First-principles data

K7La5H2O10 in P-3m1
functional: r2SCAN+U ΔSCF, scaled to measurement
estimated E_abs (Ce³⁺, lowest 4f→5d): 2.57 eV

Ba(PF6)2 in P-4m2
functional: r2SCAN+U ΔSCF, scaled to measurement
estimated E_abs (Ce³⁺, lowest 4f→5d): 5.27 eV

LiCaAlN2 in P21/c
functional: r2SCAN+U ΔSCF, scaled to measurement
estimated E_abs (Ce³⁺, lowest 4f→5d): 1.47 eV

KYSiS4 in P21
functional: PBEsol ΔSCF, scaled to measurement
estimated E_abs (Ce³⁺, lowest 4f→5d): 2.90 eV

Y2AlSiO5N in C2
functional: r2SCAN+U ΔSCF, scaled to measurement
estimated E_abs (Ce³⁺, lowest 4f→5d): 3.48 eV

Li4CaMg2Ge2N6 in P-1
functional: PBEsol ΔSCF, scaled to measurement
estimated E_abs (Ce³⁺, lowest 4f→5d): 2.15 eV

CaSiN2 in P212121
functional: r2SCAN+U ΔSCF, scaled to measurement
estimated E_abs (Ce³⁺, lowest 4f→5d): 2.78 eV